DFT results

vdW-DF2 predicts that Na2Ti2Sb2O (I4/mmm) has a volume of 22 Å³/atom. In the lab, it shows a volume of 20.40 Å³/atom (diffraction).
r²SCAN+SOC predicts that Li2ScF5 (#71) (at 6 GPa) has a volume of 12 Å³/atom.
PET-OMat-S (machine-learned potential) gives PbCdZnSe3 (#156) a volume of 31 Å³/atom.
r2SCAN predicts that TiGeSb (#129) has a volume of 19 Å³/atom. As measured, it has a volume of 18.76 Å³/atom (295 K, diffraction).